Calculated properties

Formula & Symmetry & Case & Method & r2SCAN harmonic phonon heat capacity at 298 K [J/(mol K)] & measured \\
\hline
Fe2VAl & No. 160 & - & r2SCAN, harmonic, at constant volume & 84.4 & - \\
Na3Ba2Th3F18 & Im-3m & - & r2SCAN+rVV10, harmonic, at constant volume & 582 & - \\
Sr3Nb4O8Te & No. 11 & - & r2SCAN, harmonic, at constant volume & 317 & - \\
Sr3Rh2Sb2 & Pbcm & - & r2SCAN, harmonic, at constant volume & 170.1 & - \\
rock-salt TiC & Fm-3m & - & r2SCAN, harmonic, at constant volume & 33.8 & heat capacity = 8.08 cal/(mol K) (298.15 K, low-temperature calorimetry) \\
Y16SiC7S8 & P-1 & - & r2SCAN, harmonic, at constant volume & 704 & - \\
YInS3 & P212121 & element: In & r2SCAN, harmonic, at constant volume & 115.0 & - \\
Ni3Ge4 & No. 12 & - & r2SCAN, harmonic, at constant volume & 163.8 & - \\
HfNbC2 & No. 166 & - & r2SCAN, harmonic, at constant volume & 74.4 & - \\
CuAuAl2Te4 & I-42m & element: Cu & r2SCAN+rVV10, harmonic, at constant volume & 188.0 & - \\
Ti2NbB6 & No. 191 & - & r2SCAN, harmonic, at constant volume & 135.0 & - \\
NaCl-type NaH & - & - & r2SCAN+rVV10, harmonic, at constant volume & 33.2 & heat capacity = 36.4 J/(mol K) (298.15 K, evaluated compilation) \\